DFT results

wurtz-stannite Cu2MnSiS4 was studied in r2SCAN, where its Δa/a0 in percent at a ΔV/V0 of 1% equals 0.33, its percentage b-axis strain at 1% volumetric strain equals 0.39 and its Δc/c0 in percent at a ΔV/V0 of 1% equals 0.28.

Within revPBE+D3, perovskite NaOsO3 is found to have a K0 of 155 GPa. Measurements on it find a bulk modulus of 152 GPa (orthorhombic perovskite, synchrotron XRD compression to 41 GPa).

Within r2SCAN+rVV10, trigonal sodium lithium niobium bromide NaLiNbBr6 (No. 163) is found to have a main component Vzz of the EFG tensor at Br of 18.6 ×10²¹ V/m², a η of the EFG at Br of 0.51, an absolute value of the nuclear quadrupole coupling constant of bromine of 139 MHz and a max. NQR freq. (Br) of 72.4 MHz.

orthorhombic Mn-Pt-Sn compound Mn2Pt5Sn (No. 55) was studied in r2SCAN, where its average volume of manganese atoms by Bader partitioning equals 10.1 Å³, its average volume of platinum atoms by Bader partitioning equals 18.2 Å³ and its average volume of tin atoms by Bader partitioning equals 14.4 Å³.

tetragonal BaC4O4 (No. 140) (300 K) was studied in r2SCAN, where its phonon frequency at which cumulative κ_lat reaches 50% of the total equals 48 cm^-1 and its phonon frequency at which cumulative κ_lat reaches 90% of the total equals 98 cm^-1.

monoclinic CdTcO4Cl (No. 12) was studied in r2SCAN, where its main component Vzz of the EFG tensor at Cl equals -10.5 ×10²¹ V/m², its η of the EFG at Cl equals 0.32, its absolute value of the nuclear quadrupole coupling constant of chlorine equals 20.6 MHz and its max. NQR freq. (Cl) equals 10.5 MHz.

Within r2SCAN+rVV10 with HSE06 band edges, a calcium dopant on a cesium site in anti-CdCl2-type Cs2O is found to have a no-phonon line energy for hole trapping by the defect in charge state 0 of 1.69 eV, a reorganisation energy λ for hole capture by a centre of charge 0 of 0.49 eV, an average phonon energy for hole capture in charge state 0 of 27 meV, a classical NMP hole-capture barrier (initial charge state 0) of 0.74 eV, an emission peak energy for radiative hole capture in charge state 0 of 1.20 eV and a spectral width of the emission at room temperature (h⁺ capture, initial q = 0) of 0.39 eV.

Within r2SCAN, orthorhombic titanium palladium silicide Ti3Pd2Si3 (No. 63) is found to have a shear modulus of elasticity of 75.9 GPa, a tensile modulus of 198 GPa, a Poisson's ratio σ of 0.30, a D_calc of 6.10 g/cm^3, a hydrostatic bulk modulus of 167 GPa and an AU of 0.89.

hexagonal tungsten molybdenum selenide W2MoSe6 (No. 187) was studied in r2SCAN+rVV10 (remark: has imaginary modes), where its largest imaginary phonon frequency equals -9 cm^-1 and its highest phonon frequency ω_max equals 355 cm^-1.

monoclinic CuAlGe2S6 (No. 15) was studied in r2SCAN, where its energy above the convex hull equals 95 meV/atom, its cohesion energy equals 3.83 eV/atom and its D_calc equals 3.21 g/cm^3.

Within r2SCAN, tetragonal KMgCl2F (No. 123) is found to have a basal-plane hole effective mass of 1.3 m0 and a mh* (∥ c) of 3.0 m0.

Within r2SCAN with HSE06 band edges, a missing arsenic atom in cubic tantalum ruthenium arsenide TaRuAs (No. 216) is found to have a triple acceptor level (2-/3-) above Ev of 1.16 eV and a triple acceptor level (2-/3-) below Ec of 0.17 eV.

Within r2SCAN+U, monoclinic NiSn(SO4)2 (No. 12) is found to have an absolute value of the spin moment μS at the Ni site (SOC included) of 1.73 μ_B.

antiperovskite Ca3SnO (No. 221) was studied in LDA, where its min. optical phonon freq. at Γ (imag. as negative) equals 126.1 cm^-1.

Within r2SCAN, orthorhombic molybdenum boride MoB2 (No. 59) is found to have a D(E) averaged from about 0.2 eV below to about 0.2 eV above EF of 0.191 states/eV per atom, a direction-averaged Drude plasma frequency of 4.046 eV and a ρ × λ (directional average) of 19.11 10⁻¹⁶ Ω m².

C4H20N4O6P2Zn (P21/c) was studied in HSE06, where its calculated direct band gap equals 6.16 eV and its calculated band-gap energy (incl. SOC) equals 5.79 eV.

Within HSE06, orthorhombic lithium copper silver chloride LiCuAg2Cl4 (No. 42) is found to have a calculated band gap Eg of 2.76 eV.

beta-HfB2O5 was studied in r2SCAN, where its total magnetic moment per atom equals 0.00 μ_B/atom.

monoclinic cesium potassium iodide CsK3I4 (No. 13) was studied in r2SCAN+rVV10, where its first-neighbor distance r(K–I) equals 3.44 Å and its first-neighbor distance r(Cs–I) equals 3.72 Å.

Within r2SCAN, Sr5Ge5Si2 (C2/m) is found to have a calculated band gap Eg of 0.00 eV.

La4Pb3GeO4 (I4mm) was studied in LDA (remark: doubtful), where its D(E) averaged from about 0.4 eV below to about 0.4 eV above EF equals 0.323 states/eV per atom.

Within r2SCAN+rVV10 with HSE06 band edges, a vertical SnO/GaGeTe heterostructure of monolayers is found to have a conduction band lineup (top layer measured from the bottom layer) of 1.58 eV.

Within rev-vdW-DF2, monoclinic Cu-Pt compound Cu4Pt (No. 12) is found to have a calculated band gap Eg of 0.00 eV.

trigonal iron cobalt germanide Fe3Co4Ge2 (No. 164) was studied in r2SCAN, where its C13 equals 95.09 GPa, its C33 equals 375.8 GPa, its C44 equals 80.42 GPa, its largest atomic spin magnetic moment equals 3.077 μ_B, its Poisson's ratio (Hill) equals 0.284 and its longitudinal sound velocity vl (polycrystalline) equals 6.021 km s⁻¹.

monoclinic ScSeO4 (No. 7) was studied in HSE06, where its calculated band gap Eg equals 4.85 eV.

Within r2SCAN, Sr2NiPt (Amm2) is found to have a 400–700 nm absorption cross section per volume of a sphere in water in the small-particle limit of 19 μm²/μm³ and a 700–1350 nm absorption cross section per volume of a sphere in water in the small-particle limit of 8.4 μm²/μm³.

Within r2SCAN+rVV10, alpha-Mg3Bi2 (P-3m1) is found to have a vibrational free energy F_vib at T = 50 K of 24 meV/atom, a vibrational free energy F_vib at T = 100 K of 17 meV/atom, a vibrational free energy F_vib at T = 200 K of -9 meV/atom, a vibrational free energy F_vib at T = 298 K of -46 meV/atom, a vibrational free energy F_vib at T = 600 K of -204 meV/atom and a vibrational free energy F_vib at T = 1000 K of -473 meV/atom.

Within r2SCAN + spin-orbit coupling, hexagonal W-Al compound WAl5 (No. 182) (remark: The undoped crystal's own electrons and holes change the coefficient by 10 μV/K or more up to 10²¹ per cm³ at 300 K, up to 10²¹ at 600 K and up to 10²¹ at 900 K, and the second set's often at heavier doping and lower temperature too. Those values, of which some even have their sign reversed, hang on the overlap, and on giving electrons and holes the same relaxation time. HSE06 gives these bands no gap) is found to have an intrinsic Seebeck coefficient at room temperature with DOS scattering of 7 μV K⁻¹, an intrinsic Seebeck coefficient at 600 K with DOS scattering of 12 μV K⁻¹ and an intrinsic Seebeck coefficient at 900 K with DOS scattering of 16 μV K⁻¹.

Within AM05+SOC, hexagonal lanthanum aluminum silicide LaAlSi (No. 187) is found to have a heat of formation of -0.68 eV/atom.

cubic bismuth gallium oxide Bi3Ga5O12 (No. 230) (300 K) was studied in r2SCAN, where its 3rd-order/2nd-order force ratio in percent for thermal displacements with classical statistics equals 15, its four-phonon percentage of the total scattering rate of heat-carrying phonons equals 17 and its 100 × κC/(κP + κC) equals 55.

Within HSE06, tetragonal BiGaGe7O18 (No. 113) is found to have a density of states effective mass for electrons mde with the HSE06 hybrid functional of 0.63 m0, an n-type Fermi surface complexity factor Nv*K* from HSE06 of 1.2, a minimum eigenvalue of the electron effective mass tensor at the HSE06 level of 0.36 m0, a HSE06 electron effective mass along the heaviest direction of 49.42 m0, a smallest HSE06 direct gap between the first and second conduction bands near the band edge of 2.19 eV and an assured Fermi surface complexity factor for electrons from HSE06 of 1.2.

hexagonal Al4SiC4 ((0001) biaxial strain, ε∥ = -3%, ε⊥ = 0) was studied in r2SCAN-L, where its harmonic mean of the directional hole effective masses equals 1.087 m0, its strain energy per atom equals 34.29 meV/atom and its average in-plane stress (tensile positive) equals -17.28 GPa.